compound & space group & case & functional & remark & result & experimental value \\
\hline
Cd$_4$SSe$_2$Te & #115 & - & DFT (LDA) & - & lowest optical phonon frequency at Γ (imaginary shown as negative) 29.98 1/cm & - \\
Ge$_2$TeSe & #6 & N atom occupying a Te lattice site, in the growth environment that most promotes this defect & r²SCAN+rVV10 with HSE06 band edges & - & formation energy (charge 0, Fermi level at VBM) 1.90 eV; formation energy (charge -1, Fermi level at VBM) 1.90 eV & - \\
Sr2ScMoO6 & P21/c & - & r²SCAN+U & - & m$_e$* along b 0.58 m0; electron effective mass along [100] 0.62 m0; conduction-band effective mass normal to the (001) plane 28 m0 & - \\
Ca$_3$PI$_3$ & #11 & - & r²SCAN+rVV10 & - & average volume per atom 33.3 A^3/atom & Ca3PI3 (I4132): volume 33.35 Å³/atom (diffraction) \\
Cu$_2$HfGa & #225 & - & DFT (r2SCAN) & - & compression modulus 149 GPa & - \\
CaAuBi$_2$ & #129 & - & r²SCAN+rVV10 & - & Im ε$_{inter}$ at ħω = 3 eV 11; Im ε$_{inter}$ at ħω = 5 eV 5.9 & - \\
Li4CaB10O16(OH)4 & Pnc2 & O vacancy, site 4c at 0.39 0.09 0.06, in the growth that favours it most & r²SCAN with HSE06 band edges & further charges may be stable & formation energy (charge +2, Fermi level at VBM) -2.18 eV; formation energy (charge +1, Fermi level at VBM) 1.10 eV; formation energy (charge 0, Fermi level at VBM) 4.21 eV & - \\
Rh$_2$Pt$_5$Cu$_2$ & #12 & - & DFT (r2SCAN) & - & partial DOS of Rh 4d states at E$_F$ per eV and Rh atom 1.90; partial DOS of Pt 5d states at E$_F$ per eV and Pt atom 1.05; partial DOS of Cu 3d states at E$_F$ per eV and Cu atom 0.41 & - \\
C$_{16}$H$_{13}$BF$_2$O$_3$ & #2 & - & r²SCAN+rVV10 & - & hole effective mass m$_h$* at 23° from the (100) normal 3.1 m0; hole effective mass at 17° from [101] 8.8 m0 & - \\
La$_5$AuGa$_4$Al$_{15}$ & #107 & - & DFT (r2SCAN) & - & compression modulus 79 GPa & - \\
amorphous Zr$_{0.8}$Sr$_{0.2}$O$_{1.8}$ on GaN & - & - & DFT (r2SCAN) & a learned potential made the glass & mass density of the insulator 4.972 g/cm^3; high-frequency dielectric constant of the insulator 4.020 & - \\
K$_3$Lu$_2$As$_3$ & #11 & - & r²SCAN+rVV10 & - & mean atoms-in-molecules (AIM) charge on K 0.78 e; mean atoms-in-molecules (AIM) charge on Lu 1.64 e; mean atoms-in-molecules (AIM) charge on As -1.87 e & - \\
La$_2$Pt$_4$As$_3$P & #115 & - & DFT (r2SCAN) & - & optical absorption per unit volume of a small spherical particle in water between 400 and 700 nm 15 μm²/μm³; optical absorption per unit volume of a small spherical particle in water between 700 and 1350 nm 7.2 μm²/μm³ & - \\
FrPrSe4 & P4/nbm & - & r²SCAN+rVV10 & - & smallest selenium–selenium separation d$_{min}$ 2.40 Å; minimum Pr–Se interatomic distance 3.08 Å; minimum Fr–Se interatomic distance 3.76 Å & - \\
IGZO (InGaZnO$_4$) & #10 & F atom occupying an O lattice site neighboring a F interstitial, long-range-ordered alloy & hybrid DFT (HSE06) & - & net magnetic moment of the defect with charge +2 2 μB; net magnetic moment of the defect with charge +1 1 μB; net magnetic moment of the defect with charge 0 0 μB & - \\
BaSb2Se4 & P21/c & - & r²SCAN+rVV10 & - & modulus of rigidity (G) 15.3 GPa; Young's modulus 39.4 GPa; Poisson's ratio (μ) 0.29; density 5.59 g/cm^3; incompressibility K 30.6 GPa; universal anisotropy 0.37 & - \\
film of Fm$\bar{3}$m Au(111) on P2/c ScNbO$_4$(010) & - & - & r²SCAN+rVV10 & this method failed a lab check: work of separation & interfacial work of separation 0.640 J/m^2 & - \\
diniobium nitride (Nb$_2$N) & #58 & - & DFT (r2SCAN) & - & density 8.22 g/cm^3; cohesion energy 6.90 eV atom⁻¹; electronic DOS g(E$_F$) 0.455 per eV per atom & Nb2N (phase not stated): density 8.231 g/cm³ (X-ray density) \\
Ca$_2$Ni$_4$SiP$_3$ & #99 & - & DFT (r2SCAN) & - & optical absorption per unit volume of a small spherical particle in water between 400 and 700 nm 18 μm²/μm³; optical absorption per unit volume of a small spherical particle in water between 700 and 1350 nm 10 μm²/μm³ & - \\
Ba$_3$ScBi$_3$ & #64 & Zn atom occupying a Sc lattice site & r²SCAN+rVV10, against HSE06's band edges & - & acceptor level position above E$_v$ 0.24 eV; deepest defect level measured from the nearest band edge 0.24 eV; defect emission peak energy 0.80 eV; classical energy barrier to non-radiative capture at the defect 0.81 eV & - \\
rhombohedral BiAlO$_3$ & #161 & Si atom occupying an Al lattice site, in the growth environment that most promotes this defect & r²SCAN with HSE06 band edges & further charges may be stable & formation energy (charge 0, Fermi level at VBM) 3.50 eV & - \\
Tl$_2$Ba$_3$UO$_9$ & #164 & - & DFT (r2SCAN) & - & energy above hull (E$_{hull}$) 26 meV atom⁻¹; cohesion energy 5.20 eV atom⁻¹; density 8.08 g/cm^3; formation energy with SOC -2.452 eV atom⁻¹ & - \\
Ba$_2$LaIrO$_6$ & #225 & - & DFT (r2SCAN) & - & modulus of rigidity (G) 49.1 GPa; Young's modulus 132 GPa; Poisson's ratio (μ) 0.34; density 7.37 g/cm^3; incompressibility K 138 GPa; universal anisotropy 2.1 & - \\
Na$_2$CrSe$_3$ & #12 & - & DFT (r2SCAN) & - & E$_{form}$ -0.97 eV atom⁻¹ & - \\
Sr$_3$Y$_2$Si$_3$ & #62 & - & DFT (r2SCAN) & - & E$_{form}$ -0.46 eV atom⁻¹ & - \\
BaCaSe$_2$ & #166 & - & DFT (LDA) & - & theoretical band gap E$_g$ 1.52 eV & - \\
Li2Ti2NiPdGa2 & P-4m2 & - & DFT (r2SCAN) & - & Ti 3d electron count per atom (filled states) 2.9; occupied Ti 3d band center relative to the valence band maximum -1.49 eV; Ni 3d electron count per atom (filled states) 8.8; occupied Ni 3d band center relative to the valence band maximum -2.19 eV; Pd 4d electron count per atom (filled states) 9.1; occupied Pd 4d band center relative to the valence band maximum -3.87 eV & - \\
Sc$_3$NiPd & #11 & - & DFT (r2SCAN) & - & average volume per atom 19.0 A^3/atom & - \\
MnCo4Ga3 & R-3m & - & DFT (r2SCAN) & - & mean atoms-in-molecules (AIM) basin volume for Mn 10.4 Å^3; mean atoms-in-molecules (AIM) basin volume for Co 12.1 Å^3; mean atoms-in-molecules (AIM) basin volume for Ga 11.7 Å^3 & - \\
triclinic Cl$_6$K$_2$U & P-1, triclinic & - & r²SCAN+U & - & magnitude of the spin contribution to the uranium magnetic moment in the presence of SOC 1.77 μB; net μ$_{spin}$ (SOC) 1.90 μB per formula unit & - \\
CuF$_2$·2H$_2$O & #12 & - & r²SCAN+U+rVV10 & - & critical temperature for antiferromagnetic order 15 K; mean-field ordering temperature 27 K; paramagnetic Curie temperature θ$_p$ -27 K; magnon band width 14 meV; maximum magnon velocity 8.1 km/s; lowest magnon velocity 0.61 km/s & Néel temperature 10.9 K, Curie-Weiss temperature -37 K \\
Ba$_5$SnS$_6$ & #12 & - & r²SCAN+rVV10 & - & E$_{form}$ -2.09 eV atom⁻¹ & - \\